Calculated properties

r²SCAN+rVV10 predicts that Mg2In2Se4S [P-3m1] has an isochoric heat capacity (50 K) of 74.7 J/(mol K), an isochoric heat capacity (100 K) of 146.7 J/(mol K), an isochoric heat capacity (200 K) of 198.0 J/(mol K), an isochoric heat capacity (298 K) of 211.5 J/(mol K), an isochoric heat capacity (600 K) of 221.4 J/(mol K) and an isochoric heat capacity (1000 K) of 223.2 J/(mol K).

PBEsol+DMFT gives Ag5Pd3Al [Imm2] an electronic heat capacity coefficient γ of 5.895 mJ/(mol K²).

r2SCAN predicts that Y8P3S4 [C2/m] has an energy above hull of 17 meV/atom, a cohesive energy of 5.67 eV/atom, a states at Fermi level of 0.36 per eV per atom, an unenhanced Sommerfeld coefficient of 12.8 mJ/(mol K²) and a density of 4.49 g/cm³.

r2SCAN gives Rh3PtGa2 [Pmc21] an energy above hull of 0.0 meV/atom, a cohesive energy of 5.13 eV/atom, a states at Fermi level of 0.64 per eV per atom, an unenhanced Sommerfeld coefficient of 9.00 mJ/(mol K²), a density of 12.71 g/cm³ and a formation energy with spin-orbit coupling of -0.509 eV/atom.

r2SCAN predicts that Ti4Rh4Pt5 [I4/m] has an energy above hull of 70 meV/atom, a cohesive energy of 6.13 eV/atom, a states at Fermi level of 0.52 per eV per atom, an unenhanced Sommerfeld coefficient of 15.9 mJ/(mol K²), a density of 13.6 g/cm³ and a formation energy with spin-orbit coupling of -0.823 eV/atom.

r2SCAN predicts that Mg8RhCu2 [C2/m] has an energy above hull of 67 meV/atom, a cohesive energy of 2.57 eV/atom, a states at Fermi level of 0.34 per eV per atom, an unenhanced Sommerfeld coefficient of 8.8 mJ/(mol K²) and a density of 3.52 g/cm³.

PBEsol+DMFT predicts that Cu3NiTe4 [P-43m] has an electronic heat capacity coefficient γ of 12.608 mJ/(mol K²).

r2SCAN predicts that Ba(O2)2 [P21/c] has a vibrational entropy (50 K) of 20.5 J/(mol K), a vibrational entropy (100 K) of 59.5 J/(mol K), a vibrational entropy (200 K) of 119.5 J/(mol K), a vibrational entropy (298 K) of 159.5 J/(mol K), a vibrational entropy (600 K) of 236.5 J/(mol K) and a vibrational entropy (1000 K) of 297.0 J/(mol K).

r²SCAN, harmonic gives CaCN2 [R-3m] a ratio of the lowest phonon gap's upper edge to its lower (1 if there is no gap) by r2SCAN of 1.65, a zero-point energy by r2SCAN of 102.2 meV per atom and a vibrational entropy at 298 K by r2SCAN of 70.8 J/(mol K). As measured, it has a standard entropy of 81.6 J/(mol K) (F5_1, 298 K).

r²SCAN+rVV10 predicts that (HfO2)0.844(Nb2O5)0.098(La2O3)0.058 glass (remark: a learned potential made the glass) has a vibrational entropy at 300 K of 2.49 k_B per atom and a zero-point energy of 66.9 meV/atom.

PBEsol+DMFT gives ScTiW4 [F-43m] an electronic heat capacity coefficient γ of 10.086 mJ/(mol K²).

PBEsol+DMFT gives TaTi3C2 [P-3m1] an electronic heat capacity coefficient γ of 14.286 mJ/(mol K²).

r2SCAN predicts that MgSnTeO6 [P-31c] has a vibrational entropy (50 K) of 8.1 J/(mol K), a vibrational entropy (100 K) of 31.5 J/(mol K), a vibrational entropy (200 K) of 91.8 J/(mol K), a vibrational entropy (298 K) of 148.5 J/(mol K), a vibrational entropy (600 K) of 279.0 J/(mol K) and a vibrational entropy (1000 K) of 387.0 J/(mol K).

PBEsol+DMFT gives BaCaMo4O8 [Amm2] (+1.2% uniaxial strain parallel to [001]) an electronic heat capacity coefficient γ of 15.47 mJ/(mol K²).

r2SCAN gives NiAl3 with zinc occupying 3 out of 8 nickel sites (remark: it fails the test of stability) a volume change on forming from the elements of 1.13 %, a heat of formation of -0.205 eV/atom and an energy above competing phases of 0.053 eV/atom.

r2SCAN predicts that LaNiSb [I41md] has an energy above hull of 70 meV/atom, a cohesive energy of 4.66 eV/atom, a states at Fermi level of 0.55 per eV per atom, an unenhanced Sommerfeld coefficient of 3.90 mJ/(mol K²), a density of 7.40 g/cm³ and a formation energy with spin-orbit coupling of -0.954 eV/atom.

r2SCAN predicts that VMoRhPt [Pmmm] has an energy above hull of 31 meV/atom, a cohesive energy of 5.76 eV/atom, a states at Fermi level of 0.52 per eV per atom, an unenhanced Sommerfeld coefficient of 4.92 mJ/(mol K²), a density of 12.97 g/cm³ and a formation energy with spin-orbit coupling of -0.405 eV/atom.

PBEsol+DMFT predicts that Zr6PdBi2 [P-62m] has an electronic heat capacity coefficient γ of 15.588 mJ/(mol K²).

PBEsol+DMFT gives HfFeGa5 [P4/mmm] (-3.6% uniaxial strain parallel to [100]) an electronic heat capacity coefficient γ of 6.405 mJ/(mol K²).

PBEsol+DMFT predicts that Ru2Ga2Ge [P-3m1] has an electronic heat capacity coefficient γ of 6.690 mJ/(mol K²).

r²SCAN with the coupling to phonons gives ScS [P63/mmc] a Sommerfeld coefficient γ in r2SCAN, with any correction for spin-orbit coupling of 3.18 mJ/(mol K²). In experiments on ScS (Fm-3m), the Sommerfeld coefficient is 5.16 mJ/(mol K²) (below 9 K, from the specific heat, on a polycrystal).

r2SCAN predicts that Y2InGa3 [Fmmm] has an energy above hull of 65 meV/atom, a cohesive energy of 3.86 eV/atom, a states at Fermi level of 0.39 per eV per atom, an unenhanced Sommerfeld coefficient of 5.52 mJ/(mol K²) and a density of 6.23 g/cm³.

r2SCAN predicts that Ba3CaSn2 [Ibam] has a vibrational entropy (50 K) of 68.4 J/(mol K), a vibrational entropy (100 K) of 147.0 J/(mol K), a vibrational entropy (200 K) of 243.0 J/(mol K), a vibrational entropy (298 K) of 301.2 J/(mol K), a vibrational entropy (600 K) of 405.0 J/(mol K) and a vibrational entropy (1000 K) of 481.2 J/(mol K).

PBEsol+DMFT gives TiW3 [Immm] an electronic heat capacity coefficient γ of 7.912 mJ/(mol K²).

r²SCAN+rVV10 predicts that Sr5Bi3 [P63/mcm] has a vibrational entropy (50 K) of 85.6 J/(mol K), a vibrational entropy (100 K) of 191.2 J/(mol K), a vibrational entropy (200 K) of 319.2 J/(mol K), a vibrational entropy (298 K) of 397.6 J/(mol K), a vibrational entropy (600 K) of 535.2 J/(mol K) and a vibrational entropy (1000 K) of 637.6 J/(mol K).

r2SCAN gives Sr2RhAu [P21/m] an energy above hull of 36 meV/atom, a cohesive energy of 3.61 eV/atom, a states at Fermi level of 0.29 per eV per atom, an unenhanced Sommerfeld coefficient of 2.72 mJ/(mol K²), a density of 7.20 g/cm³ and a formation energy with spin-orbit coupling of -0.503 eV/atom.

harmonic phonons (r²SCAN, with PBEsol+U's Born charges) predicts that ZnCoSe2 [P-4m2] has a ratio of the lowest phonon gap's upper edge to its lower (1 if there is no gap) by r2SCAN of 1, a zero-point energy by r2SCAN of 30.3 meV per atom, a vibrational entropy at 298 K by r2SCAN of 138.8 J/(mol K) and a harmonic heat capacity at 298 K by r2SCAN of 94.0 J/(mol K).

r2SCAN predicts that HgPdRh2O6 [Cmmm] has an energy above hull of 13 meV/atom, a cohesive energy of 4.01 eV/atom, a states at Fermi level of 0.46 per eV per atom, an unenhanced Sommerfeld coefficient of 10.7 mJ/(mol K²), a density of 8.76 g/cm³ and a formation energy with spin-orbit coupling of -0.758 eV/atom.

r2SCAN predicts that Ti5Sn2As2 [Cmce] has an energy above hull of 80 meV/atom, a cohesive energy of 4.63 eV/atom, a states at Fermi level of 0.41 per eV per atom, an unenhanced Sommerfeld coefficient of 8.73 mJ/(mol K²), a density of 6.37 g/cm³ and a formation energy with spin-orbit coupling of -0.661 eV/atom.

r2SCAN gives MgRh4Zn2Ge [P4/mmm] an energy above hull of 1 meV/atom, a cohesive energy of 4.37 eV/atom, a states at Fermi level of 0.28 per eV per atom, an unenhanced Sommerfeld coefficient of 5.28 mJ/(mol K²) and a density of 9.75 g/cm³.

r2SCAN gives SrMgAl [C2/m] an energy above hull of 39 meV/atom, a cohesive energy of 2.53 eV/atom, a states at Fermi level of 0.61 per eV per atom, an unenhanced Sommerfeld coefficient of 4.32 mJ/(mol K²) and a density of 2.65 g/cm³.

r2SCAN gives AuGaCr4S8 [F-43m] an isochoric heat capacity (50 K) of 56 J/(mol K), an isochoric heat capacity (100 K) of 151 J/(mol K), an isochoric heat capacity (200 K) of 266 J/(mol K), an isochoric heat capacity (298 K) of 307 J/(mol K), an isochoric heat capacity (600 K) of 337 J/(mol K) and an isochoric heat capacity (1000 K) of 344 J/(mol K).